Electron affinity
- sodium: 0.55 eV
- magnesium: no stable anion
- aluminum: 0.43 eV
- silicon: 1.39 eV
- phosphorus: 0.75 eV
- sulfur: 2.08 eV